Compound, Symmetry, System, Method, Remark, Result, experiment
LiLa(CN₂)₂, No. 11, -, HSE06, -, theoretical direct gap Eg^dir 4.58 eV, -
Zr₅Pb₃O, No. 193, -, r2SCAN, -, electron-phonon resistivity at 300 K 101.9 μΩ·cm, -
TiMo2, I4/mmm, -, r2SCAN, doubtful, c-axis resistivity scaling figure of merit (ρ0λ) 15.10 10⁻¹⁶ Ω m², -
Bi2SSeTe, R3m, -, LDA, -, lowest zone-centre optic mode frequency (negative when imaginary) 43.04 cm^-1, -
NaVWO₆, No. 143, compare: mixture, PBEsol, -, V_PBEsol 12.59 Å³/atom; PBEsol formation energy -2.245 eV atom⁻¹, -
vacancy-ordered double perovskite cesium hexabromohafnate, -, -, G0W0@r²SCAN, -, lowest direct QP gap from one-shot GW starting from r2SCAN 5.80 eV; minimum direct gap minus fundamental gap from G0W0 on top of r2SCAN 0.02 eV, -
Li2ZnTe2, Ibam, -, r²SCAN+rVV10, -, theoretical VBM–CBM gap 1.33 eV, -
Cd2GeSiO6, R3, -, r2SCAN, -, theoretical VBM–CBM gap 2.73 eV, -
ThSbAs, No. 129, -, r²SCAN+rVV10, -, mass density 8.98 g/cc; cohesive energy per atom 5.24 eV atom⁻¹; electronic DOS g(EF) 0.263 per eV per atom, -
AuSn₂As₂, No. 166, -, r2SCAN, -, mass density 7.96 g/cc; decomposition energy ΔEd (compound minus competing phases) 196 meV per atom; cohesive energy per atom 3.03 eV atom⁻¹; electronic DOS g(EF) 0.31 per eV per atom, -
spinel ZnCr₂Se₄, -, -, HSE06, -, total magnetic moment per atom 0.86 Bohr magnetons per atom, "saturation moment per atom = 0.8571 μB (spinel, 2 K, magnetisation)"
La₃Al₁₁, No. 12, "yttrium incorporated on the lanthanum sublattice (Y_La) (site 2 of 2), 1 out of 6", PBEsol, -, DOS within ~0.4 eV of EF 0.360 states/eV per atom, -
Hg₃Ni₂Te₂Cl₆, No. 164, -, r2SCAN, -, total magnetic moment per atom 0.00 Bohr magnetons per atom, -
sodium zinc antimonide, No. 129, "(100) surface plane, 6.6 Å thick film", r2SCAN, -, ⟨dNN⟩ 2.814 angstrom; slab thickness d between the centres of the outermost atoms 4.908 angstrom; smallest interatomic separation 2.594 angstrom, -
UO₂(OH)₂·2H₂O, No. 14, -, r²SCAN+rVV10, -, mass density 3.94 g/cc; decomposition energy ΔEd (compound minus competing phases) 41 meV per atom; cohesive energy per atom 4.55 eV atom⁻¹, -
ZrSSe, C2/m, "sheet, 2 layers", PET-MAD-S 1.6+D3(BJ) (machine-learned potential), -, cleavage energy Ecl 0.35 J/m², -
Mn₃Ni₅Be₈, No. 139, -, r²SCAN+rVV10, -, mass density 5.86 g/cc; decomposition energy ΔEd (compound minus competing phases) 43 meV per atom; cohesive energy per atom 4.44 eV atom⁻¹; electronic DOS g(EF) 0.50 per eV per atom, -
zinc-blende indium(III) phosphide, No. 216, (111)-plane biaxial strain: -0.75%, PBEsol, -, GH 32.26 GPa; isotropic Young's modulus in the Voigt–Reuss–Hill (VRH) scheme 83.94 GPa; strain energy 1.406 meV per atom; average in-plane stress (tensile positive) -1.093 GPa; Poisson's ratio (Voigt–Reuss–Hill average) 0.301, "InP (zincblende, F-43m): Poisson's ratio = 0.37 (single crystal, 300 K, stress and strain within (111) plane, derived from measured elastic constants, ultrasound velocity); unstrained InP (F-43m): shear modulus = 33 GPa, Young's modulus = 89 GPa"
zinc-blende mercuric sulfide, -, -, PBEsol, -, GH 15.98 GPa; isotropic Young's modulus in the Voigt–Reuss–Hill (VRH) scheme 44.04 GPa; single-crystal elastic constant C11 71.52 GPa; single-crystal elastic constant C12 54.63 GPa; single-crystal elastic constant C44 24.46 GPa; maximum phonon frequency at Γ (simulation cell) 271.1 cm^-1, "C11 = 81.3 GPa (β, 300 K), C12 = 62.2 GPa (β, 300 K), C44 = 26.4 GPa (β, 300 K)"
Ba2SrAl3Si3H3, R3, -, PET-OMAD-S (machine-learned potential), -, bulk modulus 50 GPa, -
zinc-blende mercuric telluride, -, 2 GPa, PBEsol0, -, theoretical minimum direct energy gap 0.513 eV, HgTe (F-43m) at ambient pressure: band gap = 0.0 eV (300 K)
AuCuSn₂, No. 164, -, MACE-MPA-0 (machine-learned potential), -, E_form -0.12 eV atom⁻¹, -
NaZn₂AlO₄, No. 121, wavelength: 1064, "crystal optics for second-harmonic generation (r²SCAN's bands, shifted to HSE06's gap)", -, 1064 nm birefringence 0.022; shortest phase-matching SHG output wavelength 629 nm, -
lanthanum orthoantimonate, No. 60, -, r2SCAN, -, electron effective mass 0.55 mₑ, -
ZrSnS₂Se₂, No. 6, "atomically thin sheet, 3-layer-thick film", PBE+D3(BJ), -, cleavage energy Ecl 0.37 J/m², -
TaRhCo₂, No. 123, -, optB88-vdW, -, DOS within ~0.2 eV of EF 0.856 states/eV per atom; mean magnitude of the group velocity on the Fermi surface 3.074 10⁵ m/s, -
MoAg₂, No. 71, -, PBEsol, -, lowest zone-centre optic mode frequency (negative when imaginary) 90.40 cm^-1, -
CeThPt2Sn2, P-4m2, -, r2SCAN, -, total magnetic moment per atom 0.00 Bohr magnetons per atom, -
zinc-blende carborundum, -, -, GFN1-xTB (tight binding), -, theoretical minimum direct energy gap 3.830 eV, "smallest direct gap = 6.0 eV (cubic, 300 K)"
CaLuPd₂, No. 123, -, r2SCAN, -, "volume-normalized absorption cross-section of a small spherical particle in water, averaged over λ = 700–1350 nm 4.4 μm² per μm³; volume-normalized absorption cross-section of a small spherical particle in water, averaged over λ = 400–700 nm 39.6 μm² per μm³", -
orthorhombic thallous fluoride, No. 57, -, HSEsol, -, theoretical direct gap Eg^dir 4.01 eV; mass density 8.62 g/cc, density = 8.23 g/cm³ (277 K)
TiSnS₄, No. 82, -, PBE, -, E_form -0.69 eV atom⁻¹, -